DFT results

- C10H4Cl5NO2S (space group #2), -2% uniaxial strain along [001]: BEEF-vdW volume 16.7 Å³/atom [experiment: unstrained C10H4Cl5NO2S (P-1): volume 15.86 Å³/atom (294 K, diffraction)]
- InGaSn2S5 (space group Cmc21): HSE06 computed band gap 1.24 eV